When NaH₃Se₂O₆ (sodium trihydrogen selenite) (P2₁/c) is calculated with r2SCAN shifted to the HSE06 gap, the refractive index n (λ → ∞) is 1.72, the high-frequency dielectric constant is 2.96, the index of refraction at 589 nm is 1.75, the long-wavelength birefringence is 0.123, the optical birefringence at 589 nm is 0.132 and the Abbe coefficient is 41.
We ran DFT-r2SCAN on Ta₂FePt₉ (P4/mmm) and found that its DOS at EF with SOC is 0.19 per eV per atom and its E_coh (SOC) is 6.06 eV atom⁻¹.
When CoPdAl₂ (P4/mmm) is calculated with DFT-r2SCAN, the principal EFG component Vzz at the Co site is 0.92 ×10²¹ V/m², the η of the EFG at Co is 0.00, the size of the Co NMR quadrupolar coupling CQ is 9.33 MHz, the highest zero-field quadrupole resonance frequency of the Co nuclei is 2.00 MHz, the principal EFG component Vzz at the Pd site is -1.86 ×10²¹ V/m² and the η of the EFG at Pd is 0.00.
We ran DFT-r2SCAN on the Ti₂Ir₃Sn₂(112̄0) surface (R3m) (11.0 Å film) and found that its vacuum work function is 4.37 eV.
We ran DFT-r2SCAN on ScTa4Fe5 (P4/mmm) and found that its calculated band gap is 0.00 eV.
When Fe5Si (P-62m) (+0.5% biaxial strain in the (0001) plane) is calculated with DFT-r2SCAN, the density of electronic states g(E) within roughly 0.2 eV on either side of the Fermi level is 0.749 states/eV per atom, the spin polarization near EF is -57.59 % and the largest local magnetic moment (spin contribution) is 2.683 Bohr magnetons.
When Ti5CN4 (Immm) is calculated with DFT-r2SCAN, the ωp is 6.63 eV, the vF,rms is 6.56 ×10⁵ m/s, the ρλ is 7.60 ×10⁻¹⁶ Ω m², the ħω_p,min is 6.37 eV, the Drude plasma energy (maximum over directions) is 7.09 eV and the ρ × λ (best axis) is 6.77 ×10⁻¹⁶ Ω m².
We ran r2SCAN+rVV10 on amorphous Hf56Ta44 oxide (remark: a learned potential made the glass) and found that its mean Born charge of Hf is 5.18 e, its mean Born charge of O is -2.44 e and its mean Born charge of Ta is 5.78 e.
We ran DFT-HSE06 on Cs₄CeO₄ (C2/m) and found that its calculated min. direct gap is 3.75 eV and its calculated E_gap with SO coupling is 3.40 eV.
We ran r2SCAN+U on HfVF₆ (C2/m) and found that its ΘCW is -11 K.
When Ta₆MoCr (I4/mmm) is calculated with DFT-r2SCAN, the shear modulus μ is 72.1 GPa, the Young's modulus E is 193 GPa, the Poisson's ratio σ is 0.34, the calculated density is 15.1 g/cm3, the hydrostatic bulk modulus is 195 GPa and the universal anisotropic index is 0.01.
We ran r2SCAN+D4 on K₂CuNbS₄ (Fddd) and found that its unit-cell parameter a is 5.531 Å, its unit-cell parameter b is 13.062 Å and its c is 22.984 Å. Experiment gives it a = 5.585, b = 13.132, c = 23.126 Å (diffraction, on the paper's own axes).
We ran r2SCANh on FePtO₂ (R3̄m) and found that its calculated density is 10.26 g/cm3 and its formation energy with respect to competing phases is 64 meV per atom.
We ran DFT-r2SCAN on Na₃Ca₂NbO₆ (Fddd) and found that its E_hull is 0.0 meV per atom, its cohesive energy per atom is 5.28 eV atom⁻¹ and its calculated density is 3.69 g/cm3.
We ran r2SCAN+U on TiBO₃ (titanium borate) (C2/c) and found that its RMS atomic displacement (O, a axis, 298 K) is 0.070 Å, its O rms displacement from equilibrium along b, ⟨u_b²⟩^(1/2), at 298 K is 0.068 Å and its rms vibrational amplitude of oxygen in the c direction at 298 K is 0.079 Å.
When CsRb₂CeCl₆ (P2₁/c) is calculated with r2SCAN+U, the calculated min. direct gap is 2.18 eV.
We ran r2SCAN+rVV10 with HSE06 band edges on a vacancy on the antimony sublattice (V_{Sb}) in ordered LiBaSb₀.₅As₀.₅ (P6̄m2) (remark: further charges may be stable) and found that its (+2/+1) double donor level above the valence band is 0.38 eV, its (+2/+1) double donor level below the conduction band is 0.96 eV, its (+1/0) donor level above the valence band is 1.33 eV and its (+1/0) donor level below the conduction band is 0.01 eV.
We ran DFT-r2SCAN on Y₄PNSe₂ (P2/m) and found that its CIELAB lightness L* is 49, its color coordinate a* is 10, its CIE b* is -12 and its C*ab is 15.
We ran DFT-PBEsol on Li₂CdSiSe₄ (I4̄2m) and found that its lowest Γ-point phonon frequency excluding acoustic modes (imaginary reported as negative) is 52.07 cm-1, its mean clamped-ion dielectric constant is 5.874 and its static refractive index n(0) averaged over directions is 2.424.
When LiCeP4O12 (C2/c) is calculated with r2SCAN+U, the magnetic moment is 0.06 μB per atom.
When a 2D form of TeSe₂ (R3̄m) (5 layers) is calculated with optPBE-vdW, the VBM depth below vacuum is 5.77 eV.
We ran r2SCAN with HSE06 band edges on a scandium dopant on a magnesium site (Sc_{Mg}) in Sr₂MgH₆ (P3̄m1) (in equilibrium with the phases into which the crystal would decompose) (remark: further charges may be stable) and found that its ΔEf(q = +1) with the Fermi energy at the VBM is -1.74 eV and its ΔEf(q = -1) with the Fermi energy at the VBM is 5.07 eV.
When ordered Ba₀.₂₅Sr₀.₇₅ZrSe₃ (Pm) is calculated with r2SCAN+rVV10 shifted to the HSE06 gap, the refractive index at 589 nm for light polarized along a is 3.21, the refractive index at 589 nm for light polarized along c is 3.28 and the refractive index along the b axis at 589 nm is 3.83.
When Zn₃WN₄ (I4̄2m) is calculated with DFT-r2SCAN, the rms vibrational amplitude of zinc along a single axis at T = 298 K is 0.079 Å, the rms vibrational amplitude of tungsten along a single axis at T = 298 K is 0.057 Å and the rms vibrational amplitude of nitrogen along a single axis at T = 298 K is 0.074 Å.